With r²SCAN+U, we obtain for V3O7 in P2_1/m, no. 11 (remark: the magnetic order is undecided) a net moment of 0.10 μB/atom.

With r²SCAN+rVV10, we obtain for Li5Hg2Bi5 in P4mm a volume of 23.6 Å³/atom.

Calculations on CsCuHfS3 in Cmcm, no. 63 with r2SCAN yield a density of 5.48 g/cm³, an energy above competing phases of -87 meV/atom and a cohesive energy of 4.79 eV/atom.

With PBE+D3(BJ), we obtain for a neutral Ga-site vacancy (V_Ga) (site 1 of 8) in Ga8Se7S in P1, no. 1 (32-atom simulation cell) a computed widest gap near the Fermi level of 0.813 eV and a computed gap between filled and empty levels of 0.000 eV.

With PET-OMAD-S (machine-learned potential), we obtain for In4GaAlN6 in Cm a longitudinal speed of sound in a polycrystal of 6.108 km/s, a transverse speed of sound in a polycrystal of 3.248 km/s and an elastic Debye temperature of 450.5 K.

Calculations on Li3BaCuSe3 in R3m, no. 160 with HSE06 yield a computed least direct gap of 2.65 eV.

Calculations on CsNi(CN)3 in C2, no. 5 with r2SCAN yield a net moment of 0.00 μB/atom.

With r2SCAN, we obtain for SrPdAs in P63/mmc a shear modulus of 31 GPa and a Young's modulus of 81 GPa.

Experiment gives Li3Sb (Fm-3m) a smallest direct gap of 3.1 eV (film, optical). Calculations on hexagonal Li3Sb in P63/mmc with GLLB-SC yield a computed smallest direct gap of 2.670 eV.

Calculations on AlB2-type HfB2 in P6/mmm (-1.6% uniaxial strain along [0001]) with PET-OMAD-S (machine-learned potential) yield an energy relative to the unstrained cell of 2.556 meV/atom and a uniaxial stress, positive in tension of -5.223 GPa.

Calculations on AlSb, doped with 10^19.9 cm⁻³ Be, grown at 900 °C with anion share 0.7 with HSE (33% exact exchange) defect energies in mass action yield a log10 of the holes per cm³ of 19.90 and a supersaturation of 0.145 eV.

Calculations on LiSr2PdH6 in P4/mmm, no. 123 with isotropic Eliashberg theory in r²SCAN yield a superconducting temperature by isotropic Eliashberg theory in r2SCAN of 11.8 K.

Calculations on SrCaN in R-3m, no. 166 with optB86b-vdW yield a net moment of 0.00 μB/atom.

With r²SCAN+rVV10, we obtain for CaCuSi in P6_3/mmc, no. 194 a largest atomic moment of 0.05 μB, a magnetisation of 0.04 T and a size of the spin polarisation at Fermi level of 49 %.

With r²SCAN+rVV10, we obtain for SrCd2TeO6 in Pc a computed band gap of 1.87 eV.

Calculations on SiO2 in I4_132, no. 214 with r2SCAN yield a net moment of 0.00 μB/atom.

With r²SCAN with the coupling to phonons, we obtain for LiNb2Se4 in Pnnm, no. 58 a Sommerfeld coefficient γ in r2SCAN of 15.95 mJ/(mol K²).

In experiments on Cr3Ge (Pm-3n), the density is 7.68 g/cm³ (cubic, theoretical). Calculations on A15 Cr3Ge with PBEsol yield a density of 8.18 g/cm³ and a states at Fermi level of 0.75 per eV per atom.

With HSE06, we obtain for CaBeF4 in I41/amd a computed least direct gap of 10.37 eV.

With r2SCAN, we obtain for TiVSiC in P-3m1, no. 164 a net moment of 0.00 μB/atom.

Calculations on Sc3GaGe in Pm-3m with rev-vdW-DF2 yield a shear modulus (Hill average) of 35.58 GPa, a Young's modulus (Hill average) of 88.62 GPa, an elastic constant C11 of 168.1 GPa, an elastic constant C12 of 2.97 GPa, an elastic constant C44 of 18.62 GPa and a Poisson's ratio (Hill average) of 0.245.

Calculations on h-MgO (11-20) (thickness t = 5.3 Å) with PBE yield a mean distance to the nearest neighbour of 1.992 Å, a distance between the film's outermost nuclei of 3.517 Å and a shortest distance between two atoms of 1.982 Å.

Calculations on CsRbCl2 in Fm-3m, no. 225 with r²SCAN with spin-orbit coupling yield a split-off energy of the valence edge in r2SCAN of 0.174 eV, a spin splitting at the valence edge in r2SCAN of 0.000 meV, a Rashba coefficient of the valence edge in r2SCAN of 0.00 eV Å, a spin splitting at the conduction edge in r2SCAN of 0.000 meV and a Rashba coefficient of the conduction edge in r2SCAN of 0.00 eV Å.

With PBEsol, we obtain for CrB-type CaSi in Cmcm, no. 63 (ε_biax = +1.6% in the (001) plane, all other strains zero) a density of states within about 0.2 eV of the Fermi level of 0.471 states/eV per atom, a mean Fermi velocity of 3.743 10⁵ m/s, a Drude plasma energy (mean over directions) of 3.002 eV, a resistivity times mean free path, ρλ (mean over directions) of 24.80 10⁻¹⁶ Ω m², an energy relative to the unstrained cell of 4.678 meV/atom and a mean in-plane stress, positive in tension of 1.965 GPa.